Simulation summary

r2SCAN meta-GGA predicts that Y2HfTi3Ir4 in C222 (+1.6% uniaxial strain along [100]) has a distance from Hf to its farthest first-shell neighbor of 2.618 Å and a strain averaged over the two transverse directions of -0.514 %.
r²SCAN+rVV10 gives C₈H₈CuN₄NaO₂Se₄ in P2₁/c an electric field gradient (EFG) V_zz at sodium nuclei of 1.51 ×10²¹ V/m², an EFG asymmetry (Na) of 0.43, an absolute value of the nuclear quadrupole coupling constant of sodium of 3.79 MHz, a highest ν_NQR(Na) of 1.95 MHz, an electric field gradient (EFG) V_zz at copper nuclei of -7.49 ×10²¹ V/m² and an EFG asymmetry (Cu) of 0.29.
r²SCAN+rVV10 gives amorphous C42H29Si29 at 2.034 g/cm³ (remark: a learned potential made the glass; this method failed its lab check; its conductivities tend to be low) a harmonic (Allen-Feldman) thermal conductivity at 600 K of 0.932 W/m-K.
r2SCAN meta-GGA gives Be₂Cm₂GeO₇ in P-42₁m a number of electrons in occupied 6d states per curium atom of 1.1, a mean energy of filled Cm 6d states referenced to the top of the valence band of -3.19 eV, a number of electrons in occupied 5f states per curium atom of 7.1, a mean energy of filled Cm 5f states referenced to the top of the valence band of -0.80 eV, a per-atom electron population of the occupied Ge(4s) states of 0.5 and a VBM-referenced center of mass of the occupied Ge 4s partial DOS of -8.07 eV.
r²SCAN+rVV10 predicts that RbSnSe₂S in P-1 has a VBM-referenced center of mass of the occupied Se 4p partial DOS of -2.12 eV, a per-atom electron population of the occupied S(3p) states of 4.8 and a VBM-referenced center of mass of the occupied S 3p partial DOS of -2.23 eV.
DFT-LDA gives GaBiO4 in Cmmm (+6.75% shear strain between [100] and [001]) (remark: doubtful) a frequency of the lowest Γ-point optical mode (negative values denote imaginary frequencies) of 75.70 cm⁻¹.
r2SCAN meta-GGA gives calcium selenite in P2₁/c (at T = 600 K) a phonon frequency below which 50% of the heat is carried for a grain size of 100 nm of 62 cm⁻¹ and a phonon frequency below which 90% of the heat is carried for a grain size of 100 nm of 217 cm⁻¹.
r²SCAN + SOC gives V₂CrPtN in P4/mmm a magnetic anisotropy constant K of -1.10 MJ/m³ and a MCA energy of -0.14 meV per magnetic atom.
r²SCAN + SOC predicts that monoclinic NiCo₂Se₄ in C2/m has a Ni orbital moment for magnetization along the b axis of 0.048 μ_B.
RPA+ on HSE06's orbitals predicts that interstitial manganese (Mnᵢ) diffusion in ordered zinc-blende In₀.₅Ga₀.₅As (q=+2, unpaired electrons: 5) (remark: The program warned of gap_may_close) has an activation energy for migration in the (0 0 1) plane of 0.78 eV.
r²SCAN+rVV10 with HSE06 band edges gives a substitutional nickel impurity at the aluminum site in AgHg₂AlTe₄ in I-42m a ZPL (e⁻ capture at q = 0) of 0.53 eV, a relaxation energy for electron capture in charge state 0 of 0.17 eV, an average phonon energy for electron capture in charge state 0 of 13 meV, a HR factor S, lower limit (e⁻ capture, charge state 0) of 13.4, a classical activation energy for non-radiative electron capture by a centre of charge 0 of 0.19 eV and a PL peak position for radiative electron capture by the 0 charge state of 0.36 eV.
HSE06 hybrid DFT predicts that ordered Si₀.₅Ge₀.₅ in P-6m2 (+1.5% biaxial strain parallel to (10-10), zero out-of-plane strain) has a frequency of the lowest Γ-point optical mode (negative values denote imaginary frequencies) of 67.66 cm⁻¹.
r2SCAN meta-GGA gives La₃Au₂Zn₂Ge₄ in Immm an average interband dielectric loss factor ε″ over the 800–2500 nm band of 23.
r²SCAN + SOC gives electrons in BaO2 in C2/c a Seebeck coefficient S at T = 300 K and doping concentration 1e+18 cm⁻³ of -536 μV K⁻¹, a Seebeck coefficient S at T = 300 K and doping concentration 1e+19 cm⁻³ of -339 μV K⁻¹, a Seebeck coefficient S at T = 300 K and doping concentration 1e+20 cm⁻³ of -156 μV K⁻¹ and a Seebeck coefficient S at T = 300 K and doping concentration 1e+21 cm⁻³ of -50 μV K⁻¹.
r2SCAN meta-GGA predicts that K₃Yb(SO₄)₃ in Cc has a mean Bader effective charge Q_B of K of 0.90 e, a mean Bader effective charge Q_B of Yb of 2.28 e, a mean Bader effective charge Q_B of S of 4.08 e and a mean Bader effective charge Q_B of O of -1.44 e.
DFT (PBEsol) predicts that the (001) Mg₂GeSi₂O₈ surface in C2/m (slab thickness = 7.6 Å) has an E_surf of 1.47 J/m^2.
r2SCAN meta-GGA predicts that sulvanite-type copper vanadium selenide has a V–Se nearest-neighbor distance of 2.35 Å and a Cu–Se nearest-neighbor distance of 2.39 Å.
r²SCAN+rVV10 gives amorphous Si90Al10 oxynitride with 20% N (remark: a learned potential made the glass) a harmonic specific heat at 500 K of 0.971 J/g·K and a harmonic specific heat at 600 K of 1.04 J/g·K.
HSEsol predicts that HfRh₅ in Cmmm has a N(E) within ~0.2 eV of E_F of 0.723 states/eV per atom.
HSE06 + SOC gives Ca2LaAgSe4 in P2/m an intrinsic S at T = 900 K (DOS scattering model) of -936 μV K⁻¹.
r2SCAN meta-GGA predicts that scandium(III) oxide in Pna2₁ has an energy above the convex hull of 95 meV/atom, an energy of cohesion of 7.08 eV per atom and a crystallographic density D_x of 3.72 g/cm³. As measured, Sc2O3 (Ia-3) has a cohesive energy of 7.03 eV per atom (with the zero-point motion left in, extrapolated to 0 K, from enthalpies of formation and atomisation). As measured, Sc2O3 (body-centred cubic, Ia-3) has a density of 3.864 g/cm³.
r2SCAN meta-GGA predicts that NaAgAl₂S₄ in I-42m has an electric field gradient (EFG) V_zz at aluminum nuclei of 0.60 ×10²¹ V/m², an EFG asymmetry (Al) of 0.00, an absolute value of the nuclear quadrupole coupling constant of aluminum of 2.13 MHz, a highest ν_NQR(Al) of 0.640 MHz, an electric field gradient (EFG) V_zz at sulfur nuclei of -9.44 ×10²¹ V/m² and an EFG asymmetry (S) of 0.42.
perturbation theory (r²SCAN) gives Cu₂GaAlSe₂S₂ in C2 an electronic contribution to the dielectric constant as entered in AMSET of 7.3.
r2SCAN meta-GGA gives NaLiSc2F8 in Cmmm a formation energy of -3.84 eV per atom.
RPA+ on r²SCAN's orbitals predicts that interstitial nickel (Niᵢ) diffusion in wurtzite zinc(II) oxide (q=+2, unpaired electrons: 2) (remark: this method missed its lab check) has an activation energy for migration in the (0 0 1) plane of 1.26 eV.
r²SCAN+rVV10 shifted to the HSE06 gap predicts that SrMgSn₂Se₄ in P2/m has a refractive index for 589 nm light polarised parallel to the b-axis of 3.60, a n at 589 nm along the indicatrix axis 8° from the crystallographic c axis of 3.61 and a n (λ = 589 nm, E nearly ⊥ bc) of 3.83.
AM05 predicts that WNi₃Zn₂ in P4/mmm has a formation energy of -0.19 eV per atom.
r2SCAN meta-GGA predicts that CaYPd2 in P4/mmm has an average Bader volume of Ca of 13.1 Å^3, an average Bader volume of Y of 15.9 Å^3 and an average Bader volume of Pd of 28.1 Å^3.
r2SCAN meta-GGA predicts that ZnPO₃F in P-1 has an elastic stiffness constant C44 of 5.3 GPa, an elastic stiffness constant C55 of 25.6 GPa, an elastic stiffness constant C66 of 28.9 GPa, an elastic stiffness constant C14 of -7.1 GPa, an elastic stiffness constant C15 of -1.2 GPa and an elastic stiffness constant C16 of -7.0 GPa.
r2SCAN meta-GGA predicts that the (110) FeCoAs surface in F-43m has an E_surf of 1.69 J/m^2.
r2SCAN meta-GGA gives Cu₂Al₂SeS₃ in C2 (at T = 300 K) a cubic anharmonic force as a percentage of the harmonic force at classical thermal displacements of 19, a Γ_4ph as a percentage of Γ_total for heat-carrying phonons of 12 and a percentage contribution of tunneling to thermal conductivity of 2.
HSE06 hybrid DFT predicts that Tl2201 in I4/mmm has a maximum magnitude of the atomic-sphere moment μ(Cu) of 0.65 μ_B.